Computed values

| compound | symmetry | system | functional | remark | result |
|---|---|---|---|---|---|
| BaCa2P2 | P-3m1 | electrons | r2SCAN + spin-orbit coupling | - | Seebeck coefficient (1e+18 cm⁻³ doping, 900 K) -679 μV K⁻¹; Seebeck coefficient (1e+19 cm⁻³ doping, 900 K) -481 μV K⁻¹; Seebeck coefficient (1e+20 cm⁻³ doping, 900 K) -286 μV K⁻¹; Seebeck coefficient (1e+21 cm⁻³ doping, 900 K) -113 μV K⁻¹ |
| SrTlLiCl4 | P21/m, monoclinic | - | r2SCAN+rVV10 | - | m_h* (8° from c) 0.96 m_e; b-axis hole effective mass 2.6 m_e; hole eff. mass (8° from bc-plane normal) 3.0 m_e |
| bcc Na(110) contact to monoclinic Ba3As14(010) | - | - | r2SCAN+rVV10 with HSE06 band edges | this method failed a lab check: a barrier's change between two metals on one substrate | electron barrier height 0.36 eV; hole barrier height 1.40 eV |
| SnPb2SrO | P4/mmm, tetragonal | - | hybrid DFT (HSE06) | doubtful: the cell and its end members may not have kept one structure | mixing enthalpy with respect to Pm-3m Sr3SnO and Pm-3m Pb3SnO -75.88 meV/atom |
| MnLaTeO6 | C2/c, monoclinic | (001) face, half a layer of La termination above O, from the bulk band edges | hybrid DFT (HSE06) | - | E_vac − E_CBM 1.17 eV |
| Ta4CaO11 | P6322, hexagonal | - | a hybrid's calculation of manganese's light (HSE06 ΔSCF on r2SCAN+U's structure, scaled to measurement) | - | luminescence energy of divalent manganese 2.061 eV |
| C8H10Br3Cu2NO2 | P-1, triclinic | - | r2SCAN+rVV10 | - | E_above_hull 188 meV/atom; E_coh per atom 4.44 eV atom⁻¹; calculated density 2.77 g cm⁻³ |
| HfLaGe | I4/mmm, tetragonal | - | DFT (r2SCAN) | - | L* 73; CIE 1976 a* coordinate 1; CIELAB b* (+ yellow, − blue) 4; CIELAB chroma C* 4 |
| Pd15CuBi4 | P4/mmm | - | DFT (r2SCAN) | - | bare Drude plasma energy 2.36 eV; unscreened plasma energy (minimum over polarisation directions) 1.81 eV; plasmonic quality factor −ε_1/ε_2 at 633 nm 0.20; solar energy absorption of an opaque layer 36 %; visible transmittance T_vis at a film thickness of 10 nm 15 %; hyperbolic bandwidth 0.00 eV |
| ScRuPtSn | I-4m2 | (100) surface, 4.3 Å film | vdW-DF3-opt1 | - | D(E) averaged from about 0.2 eV below to about 0.2 eV above E_F 0.356 states/eV per atom |
| Fe2Sr2OS2F2 | I4/mmm, tetragonal | - | DFT (r2SCAN) | - | mean vibrational wavenumber of the Sr sublattice 132 cm⁻¹; mean vibrational wavenumber of the Fe sublattice 158 cm⁻¹; mean vibrational wavenumber of the O sublattice 363 cm⁻¹; mean vibrational wavenumber of the S sublattice 210 cm⁻¹; mean vibrational wavenumber of the F sublattice 265 cm⁻¹ |
| ordered Mg0.5Zn0.5Te | Pmn21, orthorhombic | - | r2SCAN+rVV10 | - | F_vib including zero-point energy at 50 K 25 meV/atom; F_vib including zero-point energy at 100 K 19 meV/atom; F_vib including zero-point energy at 200 K -5 meV/atom; F_vib including zero-point energy at 298 K -41 meV/atom; F_vib including zero-point energy at 600 K -195 meV/atom; F_vib including zero-point energy at 1000 K -457 meV/atom |